{"compound": "PtSiS", "space_group": "Pmn21", "method": "r2SCAN, of the electrons alone, at long wavelengths", "optical index n": 3.699, "n_max − n_min": 0.118}
{"compound": "ULi4O5", "space_group": "I4/m", "method": "r2SCAN+rVV10", "magnetic moment [μB per atom]": 0.0}
{"compound": "TlRbBr3", "space_group": "C2/m", "method": "r2SCAN", "calculated density [g/cm^3]": 5.09, "formation energy with respect to competing phases [meV/atom]": 93, "cohesion energy [eV per atom]": 2.54}
{"compound": "HfCsF5", "space_group": "P4/mmm", "method": "PBE0", "calculated Eg^dir [eV]": 9.46, "calculated density [g/cm^3]": 4.31, "formation energy with respect to competing phases [meV/atom]": 14}
{"compound": "MgZnO2", "space_group": "P-4m2", "method": "HSE06@PBE", "calculated minimum direct band gap [eV]": 3.741, "measured": "MgZnO2 (alloy, P63mc): band gap = 4.5 eV (film)"}
{"compound": "MoSe2 doped to 10^18.5 cm⁻³ with niobium and grown at 1100 °C in 10^−2.5 bar of hydrogen with the anion chemical potential a fraction 0.9 of the way from the anion-poor to the anion-rich limit", "method": "VASP (PBEsol with hybrid band edges)", "remark": "in holes, at the solubility limit", "base-10 logarithm of the doping limit per cm³": 20.57}
{"compound": "rock-salt TiC", "space_group": "Fm-3m", "system": "-1% uniaxial strain along [111]", "method": "r2SCAN", "calculated energy band gap [eV]": 0.0}
{"compound": "B2 AgSc", "method": "PBEsol", "λ": 0.386, "electron mean free path λ (300 K) [nm]": 4.931}
{"compound": "Na3AlCr2O6", "space_group": "C2/m", "method": "r2SCAN+U", "calculated density [g/cm^3]": 4.13, "formation energy with respect to competing phases [meV/atom]": 12}
{"compound": "Ag2Te", "space_group": "Cmcm", "system": "no spin", "method": "HSE06", "calculated Eg^dir [eV]": 1.21, "calculated density [g/cm^3]": 6.70, "measured": "Ag2Te (hessite, III, monoclinic, P21/c): density = 8.405 g/cm³ (298 K, X-ray density)"}
{"compound": "GaSc2N3", "space_group": "I4/mmm", "method": "LDA", "cell volume per atom [Å³ per atom]": 10}
{"compound": "titanium orthosilicate (TiSiO4)", "space_group": "I-4m2", "system": "+1.2% strain applied along the [110] axis", "method": "PBEsol", "lattice parameter a [Å]": 3.610, "lattice parameter c [Å]": 9.300, "calculated density [g/cm^3]": 3.834, "average distance from each atom to its closest neighbor [Å]": 1.801, "shortest center-to-vertex distance in the Ti coordination polyhedron [Å]": 1.895, "distance from Ti to its farthest first-shell neighbor [Å]": 2.019}